When YBr3 in P63/mmc is calculated with r2SCAN+D4, the formation energy per atom is -2.02 eV atom⁻¹. When YBr3 (R-3) is measured, the formation enthalpy is -845.6 kJ/mol, or -2.191 eV/atom (298 K, solution calorimetry in 4 N HX).
When InBr in #225 is calculated with r2SCAN+rVV10, the formation energy per atom is -0.67 eV atom⁻¹. In experiments on InBr (Cmcm), the formation enthalpy is -175.3 kJ/mol (298.15 K).
We ran r2SCAN meta-GGA on HfAs₂ in #62 and found that its formation energy per atom is -0.84 eV atom⁻¹.
We ran DFT-LDA on ilmenite-type TiSnO₃ in #148 and found that its formation energy per atom is -2.63 eV atom⁻¹.
We ran r2SCAN meta-GGA on K₂NiSb₂ in #63 and found that its formation energy per atom is -0.44 eV atom⁻¹.
When Mo₂CuAl₂B₂ in #65 is calculated with r2SCAN meta-GGA, the formation energy per atom is -0.40 eV atom⁻¹.
When Li3Ge4Br11 in C2/m is calculated with r2SCAN+D4, the formation energy per atom is -0.94 eV atom⁻¹.
We ran HSE06 hybrid DFT on LuTiNbO6 in R3 and found that its formation energy per atom is -3.10 eV atom⁻¹.
When CuGaAl in R-3m is calculated with r2SCAN meta-GGA, the formation energy per atom is -0.15 eV atom⁻¹.
We ran r2SCAN meta-GGA on NaNiRhAs₂ in #119 (treated as non-magnetic) and found that its formation energy per atom is -0.45 eV atom⁻¹.
We ran r2SCAN meta-GGA on BaPtS in #198 and found that its formation energy per atom is -1.26 eV atom⁻¹.
When Th₆C in #12 is calculated with r2SCAN meta-GGA, the formation energy per atom is -0.09 eV atom⁻¹.